Computed values

BaLaAsO (Pmc21) by HSE06 → computed minimum vertical gap between the valence and conduction bands 1.02 eV, computed fundamental gap including spin–orbit effects 1.01 eV
KYS2 (I41/amd) by HSE06 → computed minimum vertical gap between the valence and conduction bands 3.01 eV
Nb2S2IBr (Imm2) by HSE06 → computed minimum vertical gap between the valence and conduction bands 0.92 eV, computed fundamental gap including spin–orbit effects 0.92 eV, computed spin-orbit-corrected direct band-gap energy 0.92 eV
C2H6N8O5 (P-1) by HSE06 → computed minimum vertical gap between the valence and conduction bands 4.91 eV, computed fundamental gap including spin–orbit effects 4.91 eV
NaAc2US6 (R3) by HSE06 → computed minimum vertical gap between the valence and conduction bands 2.95 eV
Hg(ClO3)(OH) (Pbcm) by r²SCAN+rVV10 → computed minimum vertical gap between the valence and conduction bands 3.32 eV, computed fundamental gap including spin–orbit effects 3.20 eV
Na2Ag4PbBr4Cl4 (I4/mmm) by HSE06 → computed minimum vertical gap between the valence and conduction bands 2.50 eV
Cr2O5 (Pmmn) by HSE06 → computed minimum vertical gap between the valence and conduction bands 3.13 eV
Hf2CoRhAs2 (Pm) by r²SCAN → computed minimum vertical gap between the valence and conduction bands 1.20 eV, computed fundamental gap including spin–orbit effects 1.07 eV
Ba3Tb2P4S16 (Pbcn), r2SCAN-optimized structure by r²SCAN0 (remark: 4f levels left out) → computed minimum vertical gap between the valence and conduction bands 4.34 eV
RbAcTiO4 (P21/m) by HSE06 → computed minimum vertical gap between the valence and conduction bands 5.13 eV, computed fundamental gap including spin–orbit effects 5.05 eV, computed spin-orbit-corrected direct band-gap energy 5.13 eV
Pb2MoTe2F26 (P-1) by HSE06 → computed minimum vertical gap between the valence and conduction bands 4.71 eV
Ag3SnGe3SiP6 (I222) by HSE06 → computed minimum vertical gap between the valence and conduction bands 1.00 eV
KCdCl3 (Pnma) by HSE06 → computed minimum vertical gap between the valence and conduction bands 4.03 eV
CaZn2As2 (P-3m1) by GW (G0W0@r²SCAN) → computed minimum vertical gap between the valence and conduction bands 1.46 eV, renormalisation factor Z at the valence-band maximum 0.78, Z(CBM) 0.79, computed fundamental gap including spin–orbit effects 1.36 eV, computed spin-orbit-corrected direct band-gap energy 1.36 eV
CuTiO3 (P-1) by r²SCAN+U → computed minimum vertical gap between the valence and conduction bands 2.13 eV
Cs2LiPO4 (Cmc21) by HSE06 → computed minimum vertical gap between the valence and conduction bands 6.29 eV
TaMnRuGe (F-43m) by HSE06 → computed minimum vertical gap between the valence and conduction bands 1.44 eV, computed fundamental gap including spin–orbit effects 0.56 eV, computed spin-orbit-corrected direct band-gap energy 1.40 eV
K2Pb2Ti2O7 (P-3) by r²SCAN → computed minimum vertical gap between the valence and conduction bands 3.78 eV, computed fundamental gap including spin–orbit effects 3.44 eV
Cu11O8(AsO4)2 (P-1) by HSE06 → computed minimum vertical gap between the valence and conduction bands 2.22 eV
CsZnScF6 (Imma) by HSE06 → computed minimum vertical gap between the valence and conduction bands 7.29 eV, computed fundamental gap including spin–orbit effects 7.23 eV
RbAgSe4 (P212121) by r²SCAN+rVV10 → computed minimum vertical gap between the valence and conduction bands 1.36 eV [observed: band gap 1.58 eV (optical diffuse reflectance)]
Rb4AgCl6 (P4/mnc) by HSE06 → computed minimum vertical gap between the valence and conduction bands 1.39 eV
KY3F10 (Fm-3m) by HSE06 → computed minimum vertical gap between the valence and conduction bands 9.16 eV, computed fundamental gap including spin–orbit effects 9.15 eV
Sn3O4 (P42/mbc) by HSE06 → computed minimum vertical gap between the valence and conduction bands 2.44 eV, computed fundamental gap including spin–orbit effects 2.35 eV, computed spin-orbit-corrected direct band-gap energy 2.42 eV [observed: Sn3O4 (phase not stated): optical gap 2.62 eV (hydrothermally grown microspheres)]
Cs2HfF6 (P-3m1) by r²SCAN0 → computed minimum vertical gap between the valence and conduction bands 10.88 eV, volumetric mass density 5.29 g/cm3, E_compound − E_competing phases -37 meV/atom
Y3ReO8 (P21/c) by HSE06 → computed minimum vertical gap between the valence and conduction bands 3.08 eV, computed fundamental gap including spin–orbit effects 2.96 eV, computed spin-orbit-corrected direct band-gap energy 2.96 eV
Cu9Nb10F60 (I4/m) by r²SCAN+U → computed minimum vertical gap between the valence and conduction bands 0.63 eV
RbCoSbF6 (P3) by HSE06 → computed minimum vertical gap between the valence and conduction bands 4.91 eV, computed fundamental gap including spin–orbit effects 4.76 eV
TiAt2 (P-3m1) by HSE06 → computed minimum vertical gap between the valence and conduction bands 2.52 eV, computed fundamental gap including spin–orbit effects 2.22 eV
Ag3RuCl8 (R-3m) by HSE06 → computed minimum vertical gap between the valence and conduction bands 0.16 eV
Cs6ZnCoO5 (Cm) by HSE06 → computed minimum vertical gap between the valence and conduction bands 2.84 eV